r2SCAN+rVV10 gives CdAsS<sub>3</sub> in #12 (remark: without LO-TO splitting) a highest-frequency Γ mode without LO–TO splitting of 420 cm⁻¹.

PBE gives B2 IrAl (remark: without LO-TO splitting) a highest-frequency Γ mode without LO–TO splitting of 279 cm⁻¹.

PET-MAD-S 1.6 (machine-learned potential) gives K4ZnAs2 in R-3m (-1% biaxial strain in the (0001) plane) (remark: without LO-TO splitting) a highest-frequency Γ mode without LO–TO splitting of 334 cm⁻¹.

In the lab, CaS (Fm-3m) shows a highest zone-centre phonon of 232 cm⁻¹ (infrared spectroscopy). PBEsol gives rock-salt CaS in Fm-3m (remark: without LO-TO splitting) a highest-frequency Γ mode without LO–TO splitting of 231 cm⁻¹.

PET-OMAD-S+D3(BJ) (machine-learned potential) gives Cu<sub>2</sub>Al<sub>2</sub>S<sub>3</sub>Se in #5 (remark: without LO-TO splitting) a highest-frequency Γ mode without LO–TO splitting of 447 cm⁻¹.

LDA gives B2 NiAl in Pm-3m (remark: without LO-TO splitting) a highest-frequency Γ mode without LO–TO splitting of 309 cm⁻¹.

PBEsol predicts that rock-salt ZrB in #225 (remark: without LO-TO splitting) has a highest-frequency Γ mode without LO–TO splitting of 447 cm⁻¹.

Experimentally, ZnSe (F-43m) has a highest zone-centre phonon of 207 cm⁻¹ (zincblende, Raman scattering). PBE gives zinc-blende ZnSe in F-43m (remark: without LO-TO splitting) a highest-frequency Γ mode without LO–TO splitting of 194 cm⁻¹.

PET-OMat-S (machine-learned potential) predicts that CoPtNiAl3 in P4mm (remark: without LO-TO splitting) has a highest-frequency Γ mode without LO–TO splitting of 344 cm⁻¹.

PBEsol predicts that TaAgCuAl in #99 (remark: without LO-TO splitting) has a highest-frequency Γ mode without LO–TO splitting of 324 cm⁻¹.

PBE gives Al<sub>2</sub>AsSb in #115 (+2% equibiaxial strain in (001), other strain components zero) (remark: without LO-TO splitting) a highest-frequency Γ mode without LO–TO splitting of 335 cm⁻¹.

PBEsol predicts that Cs<sub>2</sub>NaInF<sub>6</sub> in #225 (remark: without LO-TO splitting) has a highest-frequency Γ mode without LO–TO splitting of 474 cm⁻¹.

PET-MAD-S 1.6 (machine-learned potential) gives In<sub>3</sub>GaSe<sub>4</sub> in #121 (remark: without LO-TO splitting) a highest-frequency Γ mode without LO–TO splitting of 254 cm⁻¹.

PBEsol gives CaCl2-type CaBr<sub>2</sub> (remark: without LO-TO splitting) a highest-frequency Γ mode without LO–TO splitting of 212 cm⁻¹.

PET-MAD-S 1.6 (machine-learned potential) predicts that Mo<sub>3</sub>Al in #71 (remark: without LO-TO splitting) has a highest-frequency Γ mode without LO–TO splitting of 360 cm⁻¹.

As measured, HfO2 (monoclinic, P21/c) has a highest zone-centre phonon of 774 cm⁻¹ (highest Raman-active mode, Raman spectroscopy). PBEsol predicts that anatase HfO2 in I41/amd (remark: without LO-TO splitting) has a highest-frequency Γ mode without LO–TO splitting of 656 cm⁻¹.

SevenNet-l3i5 (machine-learned potential) predicts that HfZrCAs in #156 (remark: doubtful: it relaxed to a cell whose proportions differ from the given one's by over 8%; without LO-TO splitting) has a highest-frequency Γ mode without LO–TO splitting of 579 cm⁻¹.

In the lab, GaInP2 (alloy, F-43m) shows a highest zone-centre phonon of 372 cm⁻¹ (infrared transmission). PBEsol gives GaInP<sub>2</sub> in #115 (remark: without LO-TO splitting) a highest-frequency Γ mode without LO–TO splitting of 355 cm⁻¹.

PET-OMAD-S (machine-learned potential) gives Au<sub>3</sub>Pb in #221 (remark: without LO-TO splitting) a highest-frequency Γ mode without LO–TO splitting of 110 cm⁻¹.

PET-OMat-S (machine-learned potential) gives TaMo<sub>5</sub>Pt<sub>2</sub> in #115 (remark: without LO-TO splitting) a highest-frequency Γ mode without LO–TO splitting of 268 cm⁻¹.

Experiment gives Ga2S3 (Cc) a highest zone-centre phonon of 407 cm⁻¹ (powder, Raman scattering). r2SCAN+rVV10 predicts that monoclinic Ga2S3 in Cc (remark: without LO-TO splitting) has a highest-frequency Γ mode without LO–TO splitting of 406 cm⁻¹.

PBEsol gives LaGe<sub>2</sub> in #191 (remark: without LO-TO splitting) a highest-frequency Γ mode without LO–TO splitting of 198 cm⁻¹.

SevenNet-l3i5 (machine-learned potential) gives Na2BeO2 in I4/mmm (remark: without LO-TO splitting) a highest-frequency Γ mode without LO–TO splitting of 1479 cm⁻¹.

r²SCAN gives SmInO<sub>3</sub> in #185 (remark: without LO-TO splitting) a highest-frequency Γ mode without LO–TO splitting of 639 cm⁻¹.